## AgIn3P2Te2 (P-4m2), (001) surface, ending in half a plane of Ag over Te, from the bulk band edges
HSE results
valence band maximum below the vacuum level: 5.0 eV

## HfAlSi (P3212)
r²SCAN results
ΔEf: -0.3 eV/atom

## GdGa3O6 (R3), +2.4% uniaxial strain along [0001], other dimensions held
r²SCAN results
softest optical mode frequency at q = 0 (negative if unstable): 124.6 cm^-1

## cubic AgIF6 (No. 225), platinum incorporated on the silver sublattice (Pt_{Ag}), on 1 of 4 sublattice sites
HSE results
calculated HOMO-LUMO energy gap ΔEHL: 0.000 eV

## orthorhombic LaYNi2Si4 (No. 38)
r²SCAN results
La 5d orbital occupancy per atom: 2.5
occupied La 5d band center relative to the Fermi level: -2.90 eV
La 4f orbital occupancy per atom: 0.2
occupied La 4f band center relative to the Fermi level: -1.97 eV
Y 4d orbital occupancy per atom: 2.2
occupied Y 4d band center relative to the Fermi level: -2.82 eV

## tetragonal SrGaAl3 (No. 107)
r²SCAN results
ωp: 4.17 eV
vF,rms: 7.43 ×10⁵ m/s
bulk resistivity × electron mean free path: 22.4 ×10⁻¹⁶ Ω m²
minimum plasma frequency: 2.54 eV
maximum plasma frequency: 4.78 eV
resistivity–mean free path product along the best axis: 17.8 ×10⁻¹⁶ Ω m²

## rhombohedral Hg4CdSeTe4 (No. 160)
GAM results
softest optical mode frequency at q = 0 (negative if unstable): 15.87 cm^-1

## orthorhombic SrRh3BAs (No. 63)
r²SCAN results
mean imaginary part of the interband dielectric function from 800 to 2500 nm: 26

## tetragonal Ta2Ir (No. 139)
HSE results
near-Fermi-level density of states (DOS, window half-width ≈ 0.2 eV): 0.675 states/eV per atom
avg. Fermi velocity vF: 6.321 10⁵ m/s

## orthorhombic SmOs2B2 (No. 70), 189Os Mössbauer parameters
r²SCAN results
Os Mössbauer isomer shift with respect to the ¹⁸⁹Ir source: -0.85 mm/s

## monoclinic Bi3AsSe3 (No. 11)
HSE06 + SOC results
ratio of electrical conductivity to relaxation time along the highest-conductivity axis at 300 K without doping: 1.1 ×10¹⁸ per Ω m s
ratio of electrical conductivity to relaxation time along the highest-conductivity axis at 600 K without doping: 5.6 ×10¹⁸ per Ω m s
ratio of electrical conductivity to relaxation time along the highest-conductivity axis at 900 K without doping: 12 ×10¹⁸ per Ω m s
second-largest principal value of intrinsic σ/τ at 300 K: 0.35 ×10¹⁸ per Ω m s
second-largest principal value of intrinsic σ/τ at 600 K: 2.1 ×10¹⁸ per Ω m s
second-largest principal value of intrinsic σ/τ at 900 K: 5.8 ×10¹⁸ per Ω m s

## trigonal CdInIO6 (No. 163)
r²SCAN results
hull distance: 0.0 meV atom⁻¹
energy of cohesion: 3.41 eV/atom
calculated density: 6.39 g/cm³
ΔEf with SOC: -0.977 eV/atom

## rhombohedral YHBrI (No. 160)
r2SCAN+D3(BJ) results
harmonic mean of the directional hole effective masses: 0.970 m_0

## tetragonal CdZnS2 (No. 115), silver incorporated on the cadmium sublattice (Ag_{Cd})
r2SCAN, against HSE06's band edges results
acceptor level above the VBM: 0.94 eV
trap depth of the deepest defect level, relative to the nearest band edge: 0.94 eV

## RbCuCl2F (I4/mcm)
r²SCAN results
energy of cohesion: 3.31 eV/atom
calculated density: 3.66 g/cm³

## half-Heusler ZrRhBi(331) slab
r²SCAN results
remark: may be polar
surface formation energy: 1.7 J/m²

## LaCuOS (P4/nmm)
AM05 results
atomic volume: 16 A^3/atom
experiment: volume 17.00 Å³/atom (diffraction)

## monoclinic Pd2Ga2O7 (No. 12)
HSE results
calculated VBM–CBM gap: 3.1 eV

## orthorhombic MgZn2S3 (No. 44), hole-type charge carriers
r2SCAN + SOC results
maximum PF/τ at 300 K: 19 ×10¹⁰ W/(m K² s)
maximum PF/τ at 600 K: 53 ×10¹⁰ W/(m K² s)
maximum PF/τ at 900 K: 86 ×10¹⁰ W/(m K² s)

## triclinic Mn(AsF6)2 (No. 2)
r2SCAN+U+rVV10 results
shortest As–F bond length: 1.69 Å
shortest Mn–F bond length: 2.12 Å

## trigonal Mo2Ru3 (No. 156), pressurized to 12 GPa
r²SCAN results
atomic volume: 14 A^3/atom

## tetragonal FeNi12Zn3 (No. 123)
r²SCAN results
magnetic polarization J: 0.62 T
DOS spin polarization at EF: -49 %

## tetragonal Sc5TiAu4 (No. 123)
r²SCAN results
atomic volume: 20 A^3/atom

## HfTaNb2 (P4/mmm)
r²SCAN results
D(EF) with spin-orbit interaction: 1.47 per eV per atom
cohesive energy Ec including the spin-orbit interaction: 6.50 eV/atom

## orthorhombic Sr2TbAlSe5 (No. 36), erbium incorporated on the terbium sublattice (Er_{Tb})
r2SCAN+rVV10 with HSE06 band edges results
number of unpaired non-4f electrons (q = +1): 1
number of unpaired non-4f electrons (q = 0): 0.00

## orthorhombic Y2Ti3O9 (No. 62)
r2SCAN shifted to the HSE06 gap results
direct-transition absorption onset at α = 1 × 10⁴ cm⁻¹: 4.08 eV
calculated optical absorption onset relative to Eg: 0.20 eV
direct-transition absorption onset at α = 10 × 10⁴ cm⁻¹: 4.21 eV
α at 589 nm (direct transitions only): 0.00 per μm
maximum theoretical PV efficiency for a 0.5-micrometer-thick absorber (direct absorption only): 0.0 %

## wurtzite-stannite Cu2CdGeS4 (Pmn21)
r²SCAN results
elastic stiffness constant C11: 120 GPa
elastic stiffness constant C12: 60.0 GPa
elastic stiffness constant C13: 49.8 GPa
elastic stiffness constant C22: 112 GPa
elastic stiffness constant C23: 46.9 GPa
elastic stiffness constant C33: 144 GPa

## Ba3Sr4Au2 (C2/m)
r²SCAN results
ρλ along the worst axis: 57.4 ×10⁻¹⁶ Ω m²
transport spin polarization: -17 %

## Mg2RhPt (P4/mmm)
r²SCAN results
ρλ along the worst axis: 16.1 ×10⁻¹⁶ Ω m²

## Li2ReCl6 (R-3)
r2SCAN+rVV10 shifted to the HSE06 gap results
refractive index perpendicular to the c axis at 589 nm: 1.99
RI at 589 nm (along c): 1.96

## monoclinic Ca6Se5S (No. 12)
r2SCAN+rVV10 results
bulk modulus: 55 GPa

## MgTiPd2Cu2Al2 (P-4m2)
r²SCAN results
Re(ε) at 633 nm: 2.7
imaginary relative permittivity (2nk) at 633 nm: 17